Mg₃Hg₄Sn (space group P4/mmm, no. 123) by r2SCAN => mean atomic volume 21.9 A^3/atom
L12 TiRh₃ by PBEsol => mean atomic volume 13.7 A^3/atom [experiment: volume 13.96 Å³/atom (diffraction)]
MgCdZn₃O₅ (space group R3m, no. 160), biaxial ε_∥ = +3%, (101̄0) plane by SevenNet-l3i5+D3(BJ) (machine-learned potential) => mean atomic volume 13.2 A^3/atom
double perovskite barium magnesium tungstate (space group Fm3̄m, no. 225) by PBEsol => mean atomic volume 13.2 A^3/atom [experiment: volume 13.35 Å³/atom (diffraction)]
ordered Sr₀.₅Ca₀.₅H₂ (space group P4/nmm, no. 129), 2/2 SL by PBEsol => mean atomic volume 14.5 A^3/atom
potassium lanthanum sulfide (space group R3̄m, no. 166), biaxial ε_∥ = +3%, (0001) plane by LDA => mean atomic volume 28.2 A^3/atom [experiment: unstrained KLaS2 (R-3m): volume 28.79 Å³/atom (300 K, diffraction)]
monoclinic Ba₂BiTaO₆ by MACE-MPA-0 (machine-learned potential) => mean atomic volume 16.3 A^3/atom
tricalcium divanadate (space group C2/m, no. 12) by r2SCAN => mean atomic volume 12.9 A^3/atom
CaZn2 (space group Imma) by r2SCAN => mean atomic volume 20.6 A^3/atom
TaNbC (space group P3m1, no. 156) by PBEsol => mean atomic volume 13.7 A^3/atom
Ba₂CeTaO₆ (space group Fm3̄m, no. 225) by r2SCAN => mean atomic volume 16.1 A^3/atom
ScZr (space group Pmma, no. 51) by r2SCAN => mean atomic volume 23.8 A^3/atom
gadolinium sesquioxide (space group Fddd, no. 70) by PBE => mean atomic volume 17.5 A^3/atom [experiment: Gd2O3 (Ia-3): volume 15.70 Å³/atom (diffraction)]
fluorite-type AuGa₂, +3% [001] uniaxial strain by CHGNet 0.3.0 (machine-learned potential) => mean atomic volume 19.9 A^3/atom [experiment: unstrained AuGa2 (Fm-3m): volume 18.57 Å³/atom (diffraction)]
delafossite YCuO2 (space group R-3m) by PBE => mean atomic volume 15.6 A^3/atom
ZrNbCN (space group P3m1, no. 156) by r2SCAN => mean atomic volume 11.7 A^3/atom